Simulation summary

RbRaAsS4 in P21/m; r2SCAN+rVV10; volume 30.2 Å³ per atom
orthorhombic CaRhSi<sub>2</sub> in Cmcm, #63; r²SCAN; permittivity at 633 nm (ε1) -3.9; permittivity at 633 nm (ε2) 10
monoclinic Rb<sub>3</sub>LaAc<sub>2</sub>S<sub>6</sub> in C2/m, #12; r2SCAN+rVV10; nearest neighbours (La–S) 2.92 Å; nearest neighbours (Ac–S) 2.99 Å; nearest neighbours (Rb–S) 3.36 Å
cubic RbAg<sub>4</sub>Cu<sub>3</sub>F<sub>12</sub> in Im-3, #204; r2SCAN+U; states at the Fermi level per eV per atom of its element (Ag 4d) 1.01; states at the Fermi level per eV per atom of its element (Cu 3d) 0.033; states at the Fermi level per eV per atom of its element (F 2p) 0.14
wurtzite AlN in P63mc, Ge on Al's site next to Zr on Al's site; PBE0; transition level above valence band (+2/0) 4.27 eV; transition level above valence band (0/-1) 4.87 eV
Ba5Al3F19 in I4/m; r²SCAN (remark: has imaginary modes; without LO-TO splitting); highest zone-center phonon frequency 675 cm⁻¹
G-phase Nb<sub>6</sub>Co<sub>16</sub>Ge<sub>7</sub>; r²SCAN; mean Bader basin volume (Nb) 15.0 Å³; mean Bader basin volume (Co) 11.5 Å³; mean Bader basin volume (Ge) 13.2 Å³
PtAu2Zn4 in Cmmm; r²SCAN; volume 16.3 Å³ per atom
BiGaO3 in Cm, at 12 GPa; HSE06 (remark: doubtful: the cell may not be fully relaxed); computed band gap 2.97 eV
orthorhombic ordered Ba<sub>0.5</sub>Sr<sub>0.5</sub>ZrO<sub>3</sub> in Cmmm, #65; r²SCAN; elastic constant (C11) 289 GPa; elastic constant (C12) 60.7 GPa; elastic constant (C13) 99.2 GPa; elastic constant (C22) 289 GPa; elastic constant (C23) 98.0 GPa; elastic constant (C33) 330 GPa
Ti<sub>4</sub>AlN<sub>3</sub> MAX phase, [1-100]–[11-20] shear strain: +3.6%; HISS; computed band gap 0.00 eV [experiment: unstrained Ti4AlN3 (P63/mmc): band gap = 0 eV (a metal, no gap)]
amorphous hafnium lanthanum aluminum zirconium oxide (Hf<sub>0.37</sub>La<sub>0.31</sub>Al<sub>0.25</sub>Zr<sub>0.07</sub>O<sub>1.72</sub>); r2SCAN+rVV10 (remark: a learned potential made the glass); Cahill-Pohl minimum thermal conductivity at 300 K 0.89 W/(m K); Cahill-Pohl minimum thermal conductivity at high temperature 0.99 W/(m K); longitudinal speed of sound 4.95 km/s; transverse speed of sound 2.57 km/s
cubic Ce<sub>3</sub>Al in Pm-3m, #221; r²SCAN; volume 26.7 Å³ per atom [experiment: Ce3Al (P63/mmc): volume = 29.27 Å³/atom (diffraction)]
triclinic Li<sub>2</sub>TlReCl<sub>8</sub> in P-1, #2; r2SCAN+rVV10 shifted to the HSE06 gap; onset of direct absorption at 10 per μm 1.85 eV; efficiency of an ideal solar cell 0.5 μm thick by direct absorption 14.1 %
tetragonal Ta<sub>8</sub>N in P4<sub>2</sub>/mnm, #136; r²SCAN; bulk modulus 225 GPa
LiAgTeCl6 in P-31c; r2SCAN+rVV10; formation energy -1.05 eV per atom